## Nb2ZnBa3O9 (P-3m1, trigonal), barium monovacancy, site 2d at 1/3 2/3 0.34, in the growth that favours it most
r2SCAN with HSE06 band edges results
remark: further charges may be stable
defect formation energy E^f for a mid-gap Fermi level: 0.97 eV

## B2 FeRh (Pm-3m), elements: metals
DFT (r2SCAN) results
ΔE for the lowest-energy site swap of two unlike atoms: 0.82 eV

## RbH2PO4 (I-42d)
hybrid DFT (HSE06) results
calculated bandgap: 7.3 eV

## ZnCdTe2 (Pmc21)
r2SCAN+D4 results
enthalpy of formation: -0.5 eV atom⁻¹

## NiAs-type AlP (P63/mmc, hexagonal)
DFT (r2SCAN) results
shear modulus: 56 GPa
elastic modulus: 145 GPa

## CuYPbSe2S (Cmcm, orthorhombic)
r2SCAN shifted to the HSE06 gap+SOC results
n_∞: 3.09
optical dielectric constant: 9.56
n at 589 nm: 3.74
birefringence Δn at long wavelengths: 0.096
birefringence at 589 nm: 0.226
lowest photon energy with direct absorption coefficient α_dir ≥ 1 μm⁻¹: 2.23 eV

## Cd5Te4S (R3m, rhombohedral)
r2SCAN+rVV10 and r2SCAN results
frequency of the most intense IR-active phonon: 146 cm-1
absolute infrared intensity of the most intense band: 545 km/mol
IR intensity summed over all modes: 1678 km/mol
highest polar longitudinal optical phonon frequency: 281 cm-1

## Mn2BaO4 (I41/a, tetragonal)
DFT (r2SCAN) results
largest local moment: 3.10 Bohr magnetons
volume magnetization μ_0M: 0.00 T
E(lowest non-FM order) − E(FM): -55 meV per magnetic atom

## LuTaO4 (P21/c)
DFT (r2SCAN) results
EFG V_zz (Lu): 13.1 ×10²¹ V/m²
quadrupole asymmetry parameter for lutetium: 0.86
modulus of the lutetium nuclear quadrupole coupling e²Qq/h: 1102 MHz
frequency of the uppermost Lu NQR line: 217 MHz
EFG V_zz (Ta): 11.1 ×10²¹ V/m²
quadrupole asymmetry parameter for tantalum: 0.94

## Ho3CuSiS7 (P63)
DFT (r2SCAN) results
remark: 4f levels left out
band gap pressure coefficient: -37.2 meV/GPa
calculated volumetric deformation potential of the energy gap: 2.75 eV
calculated derivative of the smallest direct gap with respect to ln V: 2.28 eV
modulus of hydrostatic compression: 74.1 GPa

## Al4CO4 (Cmc21, orthorhombic)
r2SCANh results
calculated direct band gap: 5.187 eV
median ħω of optical transitions: 10.56 eV

## Sc4IrCu2Ga (R-3m)
DFT (r2SCAN) results
DOS(E_F): 0.55 per eV per atom

## Ga4CaBa (Imm2, orthorhombic)
DFT (r2SCAN) results
modulus of the calcium nuclear quadrupole coupling e²Qq/h: 0.970 MHz
frequency of the uppermost Ca NQR line: 0.207 MHz

## Al3As2N (Cmc21, orthorhombic)
DFT (PBEsol) results
bulk modulus K: 101 GPa

## C11H7Co2N3O7 (P-1)
r2SCAN+rVV10 results
closest O–H contact distance: 0.97 Å
closest C–H contact distance: 1.08 Å
closest C–O contact distance: 1.25 Å
closest C–N contact distance: 1.32 Å
smallest carbon–carbon separation d_min: 1.39 Å
closest Co–N contact distance: 2.02 Å

## Ti5Mn7 (P-3m1)
PBEsol+DMFT at 600 K with a fixed double counting, paramagnetic results
calculated paramagnetic-phase band gap from dynamical mean-field theory: 0.0 eV
mass renormalisation factor within DMFT: 1.80
DMFT Sommerfeld coefficient per mole of formula units: 85.1 mJ/(mol K²)
maximum root-mean-square z component of the instantaneous local moment in DMFT: 2.27 Bohr magnetons
DMFT local moment m_loc on long timescales: 0.86 Bohr magnetons

## AgIO3 (Pca21, orthorhombic)
r2SCAN0 results
calculated bandgap: 5.1 eV
experimental value: band gap = 3.4 eV (approximate value)

## Ba4Sr2Y3Sb3O18 (P1)
DFT (r2SCAN) results
5p-projected electron count per Sb site in the occupied bands: 1.1
occupied Sb 5p band centre relative to the VBM: -3.95 eV
2p-projected electron count per O site in the occupied bands: 5.1
occupied O 2p band centre relative to the VBM: -1.61 eV

## Fe8Zr3Hf (R3m, rhombohedral)
DFT (r2SCAN) results
elastic tensor component C11: 264 GPa
elastic tensor component C12: 81.5 GPa
elastic tensor component C13: 73.9 GPa
elastic tensor component C33: 271 GPa
elastic tensor component C44: 82.3 GPa
elastic tensor component C14: -11.5 GPa

## D022 Al3Ti
DFT (r2SCAN) results
vibrational free energy F_vib at T = 50 K: 49 meV/atom
vibrational free energy F_vib at T = 100 K: 48 meV/atom
vibrational free energy F_vib at T = 200 K: 39 meV/atom
vibrational free energy F_vib at T = 298 K: 21 meV/atom
vibrational free energy F_vib at T = 600 K: -74 meV/atom
vibrational free energy F_vib at T = 1000 K: -259 meV/atom

## BN (P63/mmc), C on N's site
r2SCAN+rVV10 with HSE06 band edges results
remark: further charges may be stable; The perfect crystal gains by a distortion that a defect or a carrier set off in another calculation, so it is probably unstable at 0 K, and these numbers are for the undistorted form
(0/-) acceptor level above the valence band: 2.42 eV
(0/-) acceptor level below the conduction band: 2.35 eV

## HfLa2O5 (Pnma, orthorhombic)
r2SCAN+SOC results
spin splitting of the valence band: 0.00 meV
linear spin-splitting coefficient for holes: 0.00 eV Å
SOC-induced conduction-band spin splitting: 0.00 meV
coefficient α of the linear-in-k spin splitting in the conduction band: 0.00 eV Å

## ZrO2–crystalline ZrC interface, with 4.5 interfacial O atoms per nm²
DFT (r2SCAN) results
remark: a learned potential made the glass; this method failed its lab check
effective work function: 3.575 eV

## ScMgRbBr6 (P-31c, trigonal)
r2SCAN+rVV10 results
energy above hull (E_hull): 28 meV/atom
cohesive energy: 3.63 eV atom⁻¹
ρ: 3.44 g cm⁻³

## In2MgLa (Fm-3m, cubic)
DFT (r2SCAN) results
intensity reflection coefficient at 450 nm: 59 %
intensity reflection coefficient at 550 nm: 61 %
intensity reflection coefficient at 633 nm: 65 %
intensity reflection coefficient at 650 nm: 67 %

## TaTeCl9 (P-1, triclinic)
r2SCAN+rVV10 results
closest Ta–Cl contact distance: 2.28 Å
closest Te–Cl contact distance: 2.32 Å

## As2S3 (P-1, triclinic), -1% biaxial strain in the (001) plane
HSE06+D3 results
V/N: 25 Å3/atom
experimental value: unstrained As2S3 (P-1): volume = 24.42 Å³/atom (diffraction)

## PbGe2 (P-3m1)
DFT (r2SCAN) results
V/N: 29 Å3/atom

## Rh3La2As (R-3m, rhombohedral)
DFT (r2SCAN) results
spectral width of the hyperbolic regime: 0.00 eV
mean imaginary part of the interband dielectric function from 800 to 2500 nm: 35

## ZrSn2S5Se (P3m1)
DFT (LDA) results
wavenumber of the lowest-lying optical phonon at the Brillouin zone centre (negative if imaginary): 24.73 cm-1

## FeCO5 (P1, triclinic)
r2SCAN+U+rVV10 shifted to the HSE06 gap results
n_∞: 1.95
optical dielectric constant: 3.81
n at 589 nm: 2.06
birefringence Δn at long wavelengths: 0.364
birefringence at 589 nm: 0.463
constringence: 9.0

## CaBa2SeO6 (Fm-3m, cubic)
DFT (r2SCAN) results
bulk modulus K: 123 GPa